Simulation summary

Task: estimate the r2SCAN result for CeSi [Pnma].
Answer: magnetisation 0.35 T and spin polarisation at Fermi level 16 %
Experimentally, CeSi (Pnma) has a saturation moment per atom of 0.875 μB (orthorhombic FeB-type, single crystal).

Q: What does r2SCAN+U give for BaCuInF7 [C2/c]?
A: The magnetisation is 0.082 T.

Task: estimate the r2SCAN+rVV10 result for Fr3Am2Cl8 [P-1].
Answer: magnetisation 0.32 T and spin polarisation at Fermi level 100 %

Task: estimate the r2SCAN result for CaNi9Zn2 [P4/mbm].
Answer: magnetisation 0.39 T and spin polarisation at Fermi level -45 %

Task: estimate the r2SCAN result for Sr6Mg2In [Fmmm].
Answer: magnetisation 0.009 T and spin polarisation at Fermi level 3 %

Task: estimate the r2SCAN result for Mg2In3TiS8 [R-3m].
Answer: magnetisation 0.038 T

Q: What does r2SCAN give for Sc6Fe2Al [Immm]?
A: The magnetisation is 0.14 T and the spin polarisation at Fermi level is -9 %.

Q: What does r2SCAN+rVV10 give for Na(BF4)2 [C2/m]?
A: The magnetisation is 0.088 T.

Q: What does r2SCAN give for BaCa6Mg2 [C2/m]?
A: The magnetisation is 0.007 T and the spin polarisation at Fermi level is -3 %.

Q: What does r2SCAN give for tetragonal U3Si?
A: The magnetisation is 0.25 T and the spin polarisation at Fermi level is 32 %.

Task: estimate the r2SCAN result for Ti2RhPtAl2 [P-6m2].
Answer: magnetisation 0.040 T and spin polarisation at Fermi level 22 %

Q: What does r2SCAN give for Ni8PtGe2 [Immm]?
A: The magnetisation is 0.047 T and the spin polarisation at Fermi level is -13 %.